Calculated properties

compound; symmetry; system; method; remark; result; measured
Sr3Ge2N2(001) slab; P21/m, No. 11; outermost layer Sr (out of SrGe), subsurface N, Ge (out of SrGe) and Sr; DFT (r2SCAN); -; change in distance of the outermost Sr atoms from the slab midplane on relaxation -0.08 Å; -
Ba2GeSi3O10; P21, No. 4; absolute temperature 300 K; DFT (r2SCAN); -; "median mean free path of heat carriers 10 nm; median v_g (heat carriers) 2.3 km s⁻¹; τ_median of heat-conducting phonons 4.4 ps"; -
LaCoAl; P21/c, No. 14; -; DFT (r2SCAN); -; "electric field gradient V_zz at La 20.4 ×10²¹ V/m²; asymmetry parameter η of the La EFG tensor 0.23; magnitude of C_Q(La) 102 MHz; frequency of the uppermost La NQR line 21.7 MHz; electric field gradient V_zz at Co 11.0 ×10²¹ V/m²; asymmetry parameter η of the Co EFG tensor 0.20"; -
NbCuAl; Amm2; -; DFT (r2SCAN); -; "CIE 1976 lightness 80; a* -1; b* coordinate in CIELAB colour space 6; CIE 1976 a,b chroma 6"; -
Tl2Ni2O7; C2; -; strained cells' stresses (r2SCAN+U); -; P-wave modulus M as provided to AMSET 98 GPa; -
In4Se3S; P63mc, No. 186; holes; HSE06 with spin–orbit coupling; -; "S (600 K, doping 1e+18 cm⁻³) 541 μV K⁻¹; S (600 K, doping 1e+19 cm⁻³) 343 μV K⁻¹; S (600 K, doping 1e+20 cm⁻³) 150 μV K⁻¹"; -
lanthanum magnesium hexaaluminate; P63mc, No. 186; -; DFT (r2SCAN); -; "K/μ 1.73; longitudinal speed of sound 9.29 km s⁻¹; shear wave velocity 5.31 km s⁻¹; average elastic wave velocity v_m 5.90 km s⁻¹; T_D 834 K; minimum lattice thermal conductivity κ_min 2.5 W/(m·K)"; -
thallium hexafluoroantimonate; R-3m, No. 166; -; DFT (r2SCAN); -; "K/μ 2.80; longitudinal speed of sound 2.39 km s⁻¹; shear wave velocity 1.18 km s⁻¹; average elastic wave velocity v_m 1.32 km s⁻¹; T_D 154 K; minimum lattice thermal conductivity κ_min 0.40 W/(m·K)"; -
CoMn2O5; Cc, No. 9; -; r2SCAN+U; -; net spin moment 0.00 μ_B/atom; -
Na2ScPuS4; P2/m; -; DFT (r2SCAN); -; "energy above the convex hull 22 meV atom⁻¹; E_coh 4.61 eV atom⁻¹; ρ_calc 4.37 g/cm³; formation energy with SOC -1.948 eV atom⁻¹"; -
C12H12Cl4N2O2U; P-1, No. 2; -; r2SCAN+rVV10; -; "nitrogen 2p occupation number per atom 3.4; nitrogen 2p band centre (filled states only, valence band top at zero) -6.57 eV; hydrogen 1s occupation number per atom 0.6; hydrogen 1s band centre (filled states only, valence band top at zero) -5.85 eV; uranium 6d occupation number per atom 1.8; uranium 6d band centre (filled states only, valence band top at zero) -2.74 eV"; -
Ga5Al3N7P; P3m1, No. 156; In-for-Ga substitution (In(Ga)) (site 3 of 5), 1 of 15 replaced; DFT-PBEsol; -; substitution energy 1.35 eV; -
CaCo2SiGe; I4mm; -; hybrid DFT (HSE06); doubtful: it includes the strain energy of another functional's geometry; formation enthalpy -0.34 eV atom⁻¹; -
Ba2Sr3Ca2; C2/m, No. 12; -; DFT (r2SCAN); -; "elastic stiffness constant C44 12.6 GPa; elastic stiffness constant C55 9.0 GPa; elastic stiffness constant C66 12.7 GPa; elastic stiffness constant C15 4.9 GPa; elastic stiffness constant C25 -0.7 GPa; elastic stiffness constant C35 -4.6 GPa"; -
PbCu2O2; C2/c, No. 15; -; vdW-DF2; -; "lattice parameter along the a axis 8.542 Å; lattice constant b 8.820 Å; c lattice constant 6.200 Å; β 131.67 deg"; a = 8.223, b = 8.289, c = 6.015 Å (diffraction, on the paper's own axes)
La2InCu; Fm-3m, No. 225; -; r2SCAN+SOC; -; formation enthalpy -0.33 eV atom⁻¹; -
NdGa2(10-11) [P6/mmm]/FeSi2(110) [Cmce] Schottky contact; -; -; r2SCAN+rVV10 with HSE06 band edges; "this method failed a lab check: a barrier's change between two metals on one substrate; 4f levels left out"; "Φ_Bn 1.13 eV; Φ_Bp 0.49 eV"; -
ScSbSe3; P21/m, No. 11; Se self-interstitial (Se(i)); hybrid DFT (HSE06); further charges may be stable; "(2-/0) level relative to the valence band maximum 0.78 eV; (2-/0) level's depth below the conduction band minimum 0.35 eV"; -
gallium dibromide; C2/m, No. 12; under 6 GPa pressure; G0W0+BSE; -; "reflectivity at 589 nm 15.02 %; 589 nm refractive index 2.265"; -
ZnS(10-10) [P63mc] [4H polytype]/AlNbO4(001) [C2/m]; -; -; r2SCAN+rVV10 with HSE06 band edges; -; "band offset VBM(ZnS) − VBM(AlNbO4) 2.21 eV; band offset CBM(ZnS) − CBM(AlNbO4) 0.536 eV"; -
YNiSb; F-43m; electrons; HSE06 with spin–orbit coupling; -; "S (900 K, doping 1e+18 cm⁻³) -1 μV K⁻¹; S (900 K, doping 1e+19 cm⁻³) -132 μV K⁻¹; S (900 K, doping 1e+20 cm⁻³) -296 μV K⁻¹; S (900 K, doping 1e+21 cm⁻³) -127 μV K⁻¹"; -
TiCuSi; Pnma; -; DFT (r2SCAN); -; maximum phonon energy 50 meV; -
Rb3Sc3PaS8; R-3m, No. 166; -; hybrid DFT (HSE06); -; calculated minimum direct energy gap 1.43 eV; -
C6H9N3Te2; P21, No. 4; -; TASK; -; effective mass of electrons 0.91 m_0; -
Sc2Ni2Ge; C2/c, No. 15; -; DFT (r2SCAN); metallic, and in good metals electrons carry most of the heat; "K/μ 2.95; longitudinal speed of sound 5.48 km s⁻¹; shear wave velocity 2.65 km s⁻¹; average elastic wave velocity v_m 2.98 km s⁻¹; T_D 355 K; minimum lattice thermal conductivity κ_min 0.96 W/(m·K)"; -
KBS2O8; P4/ncc, No. 130; absolute temperature 600 K; DFT (r2SCAN); -; percentage ratio of third-order to harmonic forces under classical thermal sampling 18; -
Ca2HgO2Br2; C2/m, No. 12; -; hybrid DFT (HSE06); -; calculated E_gap 4.15 eV; -
Mg2CuAg; P4/mmm; -; DFT (r2SCAN); -; asymmetry parameter η of the Ag EFG tensor 0.00; -
Ca5Ge3; I4/mcm, No. 140; -; r2SCAN+rVV10; -; net spin moment 0.00 μ_B/atom; -
mackinawite (iron(II) sulfide); P4/nmm, No. 129; neutral Fe vacancy (V(Fe)), Fe-rich conditions; r2SCAN+rVV10; -; E_form 0.69 eV; -
Ag2BiSbS4; Imma, No. 74; -; DFT (r2SCAN); -; "silver 4d occupation number per atom 9.9; silver 4d band centre (filled states only, valence band top at zero) -3.63 eV; bismuth 6s occupation number per atom 2.0; bismuth 6s band centre (filled states only, valence band top at zero) -10.74 eV; bismuth 6p occupation number per atom 2.2; antimony 5s occupation number per atom 2.0"; -
AlSiS3; P-31m, No. 162; -; rev-vdW-DF2; -; "stiffness matrix element C33 36.71 GPa; stiffness matrix element C44 5.34 GPa; maximum phonon frequency at Γ (simulation cell) 599.6 cm⁻¹; Poisson's ratio (Hill) 0.266"; -